First-principles data

[rev-vdW-DF2] SnGeSSe in Pm, no. 6: unit-cell edge length a = 4.429 Å, b-axis lattice constant = 3.939 Å, c-axis lattice parameter = 11.04 Å, mass per unit volume = 5.214 g/cm^3, mean nearest-neighbour distance = 2.601 Å, lattice parameter β (conventional cell) = 90.34 degrees
[r2SCAN+rVV10] Nd10OSe14 in I4_1/acd, no. 142: unit-cell edge length a = 15.652 Å, c-axis lattice parameter = 20.690 Å; vs observed: a = 15.598, c = 20.629 Å (293 K, diffraction)
[HSEsol] γ-InSe in R3m: unit-cell edge length a = 3.995 Å, c-axis lattice parameter = 25.500 Å; vs observed: a = 4, c = 24.946 Å (γ-3R, single crystal)
[DFT-r2SCAN] Ti3Cu in Pm-3m, W substituting for Ti, 1 in 24: unit-cell edge length a = 3.958 Å, average nearest-neighbor distance at the 12-coordinate dopant site = 2.775 Å, atomic volume change ΔΩ/Ω_0 = -0.399 %
[HSEsol] rock-salt EuS in Fm-3m, no. 225: unit-cell edge length a = 5.892 Å; vs observed: a = 5.968 Å (fcc, 298 K)
[DFT-PBEsol] VCrIr3Mn3 in P-6m2, no. 187, uniaxially strained by +2% along [11-20]: unit-cell edge length a = 5.247 Å, c-axis lattice parameter = 4.098 Å, mass per unit volume = 14.17 g/cm^3, mean nearest-neighbour distance = 2.525 Å, shortest Cr–neighbor distance in the first coordination shell = 2.499 Å, longest Cr–neighbour distance in the first coordination sphere = 2.676 Å
[RPBE] tetragonal ErPO4: unit-cell edge length a = 7.008 Å, c-axis lattice parameter = 6.045 Å; vs observed: a = 6.863, c = 6.007 Å (zircon)
[DFT-r2SCAN] Mg2Pd8Zn in Cmmm, no. 65, Li substitutional on Mg, 1-in-6 replacement: unit-cell edge length a = 5.603 Å, b-axis lattice constant = 5.608 Å, c-axis lattice parameter = 10.79 Å, average nearest-neighbor distance at the 12-coordinate dopant site = 2.764 Å, atomic volume change ΔΩ/Ω_0 = -0.687 %
[DFT-r2SCAN] NbRh3 in Pm-3m, no. 221: unit-cell edge length a = 3.866 Å, mass per unit volume = 11.54 g/cm^3, mean nearest-neighbour distance = 2.734 Å; vs observed: a = 3.865 Å (L1_2)
[DFT-r2SCAN] Ba2ZnO2I2 in C2/m, no. 12: unit-cell edge length a = 12.20 Å, b-axis lattice constant = 4.400 Å, lattice parameter β (conventional cell) = 123.0 degrees, ⟨d⟩ from the Ba site to its 3 NNs = 2.632 Å
[DFT-r2SCAN] In5SbAs4 in I4/mmm, at 0.5 GPa: unit-cell edge length a = 4.073 Å, c-axis lattice parameter = 28.81 Å, mass per unit volume = 6.918 g/cm^3, mean nearest-neighbour distance = 2.820 Å, shortest Sb–neighbor distance in the first coordination shell = 2.880 Å, longest Sb–neighbour distance in the first coordination sphere = 3.027 Å
[DFT-r2SCAN] PbSnSSe in R3m, no. 160, at 1.5 gigapascals: unit-cell edge length a = 4.204 Å, c-axis lattice parameter = 41.21 Å, mass per unit volume = 6.901 g/cm^3, mean nearest-neighbour distance = 2.942 Å, shortest Pb–neighbor distance in the first coordination shell = 2.938 Å, longest Pb–neighbour distance in the first coordination sphere = 3.024 Å
[DFT-r2SCAN] tetragonal AgInSe2, Tl substitutional on In, 1-in-8 replacement: unit-cell edge length a = 6.155 Å, c-axis lattice parameter = 11.91 Å, average nearest-neighbor distance at the 4-coordinate dopant site = 2.688 Å, atomic volume change ΔΩ/Ω_0 = 0.527 %
[PBE0] 1T-SnSe2: unit-cell edge length a = 3.823 Å, c-axis lattice parameter = 6.958 Å; vs observed: a = 3.81, c = 6.14 Å (single crystal)
[DFT-HSE06] CuGaSnSe4 in I-4, no. 82, +2% equibiaxial strain in (001): unit-cell edge length a = 5.769 Å, c-axis lattice parameter = 10.91 Å, mass per unit volume = 5.195 g/cm^3, mean nearest-neighbour distance = 2.457 Å, shortest Cu–neighbor distance in the first coordination shell = 2.476 Å, longest Cu–neighbour distance in the first coordination sphere = 2.476 Å; vs observed: unstrained CuGaSnSe4 (tetragonal): density 5.42 g/cm³ (calculated from X-ray cell)
[DFT-r2SCAN] Sc4S3 in Cmmm, Te substituting for S (site 1 of 2), 1 in 12: unit-cell edge length a = 7.283 Å, b-axis lattice constant = 10.26 Å, c-axis lattice parameter = 3.678 Å, average nearest-neighbor distance at the 6-coordinate dopant site = 2.837 Å, atomic volume change ΔΩ/Ω_0 = 2.503 %